DFT results

According to r2SCAN meta-GGA, HfTiZr4Si4 (P4/m, tetragonal) ((001)-plane biaxial strain: +1%) has a volume of 18.3 A^3/atom. At the HSE06 hybrid DFT level, KLi2P (R-3m) shows a volume of 21.9 A^3/atom. As measured, CaSiO3 (C2/c) has a volume of 13.27 Å³/atom (diffraction). According to r2SCAN meta-GGA, two-layer pseudowollastonite (monocalcium silicate) (C2/c, monoclinic) has a volume of 13.2 A^3/atom. At the HSE06 hybrid DFT level, Ta2VB4 (Immm, orthorhombic) shows a volume of 9.7 A^3/atom. According to PET-OMat-S (machine-learned potential), LaSi2NbO8 (I-4m2, tetragonal) has a volume of 12.2 A^3/atom. At the r2SCAN+U level, Mg14ZnCoO16 (Pmmm, orthorhombic) shows a volume of 9.3 A^3/atom. According to MS2, GaBiTe2 (R-3m, rhombohedral) has a volume of 29.3 A^3/atom. According to r2SCAN meta-GGA, Hf4IrAs (P4/mcc, tetragonal) has a volume of 19.5 A^3/atom. According to r2SCAN meta-GGA, BaAg2In2 (Pnma) has a volume of 26.8 A^3/atom. According to r2SCAN meta-GGA, MnCu4Zn7 (P-1, triclinic) has a volume of 13.0 A^3/atom. According to GGA-PBEsol, In3GaAlSb5 (Cm, monoclinic) (under an applied pressure of 4 GPa) has a volume of 29.9 A^3/atom. At the DFT-LDA level, PbBeZn2Te4 (P3m1, trigonal) shows a volume of 28.6 A^3/atom. According to r2SCAN meta-GGA, TaNiAl (Imma, orthorhombic) has a volume of 13.8 A^3/atom. At the SCAN level, Be5B12 (R3m) shows a volume of 7.5 A^3/atom. At the rev-vdW-DF2 level, ZrNbGa2Sb2 (P4mm, tetragonal) shows a volume of 20.4 A^3/atom. At the PET-OMat-S (machine-learned potential) level, MgNiCuZn (F-43m, cubic) (under an applied pressure of 2.5 GPa) shows a volume of 13.1 A^3/atom. At the r2SCAN+SOC level, Fr2BaCl4 (I4/mmm, tetragonal) shows a volume of 45.3 A^3/atom. At the GGA-PBEsol level, ordered Fe3Sn0.5Si0.5 (R-3m, rhombohedral) shows a volume of 11.7 A^3/atom. At the r2SCAN meta-GGA level, Ir7Hg (Fm-3m, cubic) ((111)-plane biaxial strain: -1%) shows a volume of 14.7 A^3/atom. At the HSE06 hybrid DFT level, Zr5Ga (Cmmm, orthorhombic) shows a volume of 21.5 A^3/atom. According to r2SCAN meta-GGA, Na2Ba2(O2)3 (C2/m, monoclinic) has a volume of 15.3 A^3/atom. At the optPBE-vdW level, W3Mo6MnCr2 (Imm2, orthorhombic) shows a volume of 14.9 A^3/atom. According to PET-OMAD-S+D3(BJ) (machine-learned potential), Mg2SnSiN4 (Pm) (2 + 2 superlattice) has a volume of 12.1 A^3/atom. At the r2SCAN+rVV10 level, WAs (Pnma, orthorhombic) shows a volume of 16.2 A^3/atom.